strontium chromium osmium oxide (Sr2CrOsO6) (I4/m, no. 87), transition: Curie | PBE force theorem, Monte Carlo | Curie temperature from the magnetic force theorem 680 K [experiment: Sr2CrOsO6 (R-3): Curie temperature 725 K (roughly, by SQUID magnetometry, on a polycrystal)]
strontium nickel iron oxide (Sr2NiFeO6) (Fm-3m, no. 225), transition: Curie | PBE force theorem, Monte Carlo | Curie temperature from the magnetic force theorem 264 K
nickel hydride (Ni9H) (I4/mmm, no. 139), transition: Curie | PBE force theorem, Monte Carlo | Curie temperature from the magnetic force theorem 312 K
Mn-Ni-Pt compound MnNi2Pt (P4/mmm, no. 123), transition: Curie | PBE force theorem, Monte Carlo | Curie temperature from the magnetic force theorem 742 K
Co-Ni compound Co6Ni (R-3, no. 148), transition: Curie | PBE force theorem, Monte Carlo | Curie temperature from the magnetic force theorem 1311 K